Mo in Fd-3m | PBEsol+DMFT | maximum dynamically screened moment of a d shell in the paramagnetic state: 0.318 μ_B | largest instantaneous d-shell moment m_inst: 1.866 μ_B | mass enhancement m*/m: 1.179
TaRu3 in I4/mmm, no. 139 | PBEsol + spin-orbit coupling | electron–phonon coupling constant λ: 0.67 | proportion of the total e-ph coupling strength λ carried by the three lowest-lying branches: 16 % | superconducting Tc: 4.5 K | anisotropic Tc: 4.9 K | McMillan Tc: 4.8 K | Allen–Dynes Tc: 4.9 K
alpha-PbO2-type tin(IV) oxide in Pbcn, no. 60, -4.5% biaxial strain in the (100) plane, other dimensions held | PBEsol | calculated minimum direct energy gap: 2.038 eV [expt.: SnO2 (Pbcn): band gap 3.74 eV (film, optical transmission)]
YTaB4 in P6/mmm | r2SCAN | real permittivity ε′ at 633 nm: 1.5 | imaginary relative permittivity (2nk) at 633 nm: 22
SrGa4 in I4/mmm, no. 139 | r2SCAN | PDOS(EF) of strontium 4d orbitals per eV per atom of Sr: 0.13 | PDOS(EF) of gallium 4s orbitals per eV per atom of Ga: 0.032 | PDOS(EF) of gallium 4p orbitals per eV per atom of Ga: 0.15
AgBiF4 in P4/mmm, no. 123, substitutional sulfur on the fluorine site, in the growth that favours it most | r²SCAN with HSE06 band edges | defect formation energy with EF halfway between the VBM and CBM: 3.23 eV
Rb2KOBr in P4/mmm, no. 123 | r²SCAN+rVV10 | volume: 30.5 Å3/atom
RbAuPo in Pmma, no. 51 | r²SCAN+rVV10 | volume: 37.0 Å3/atom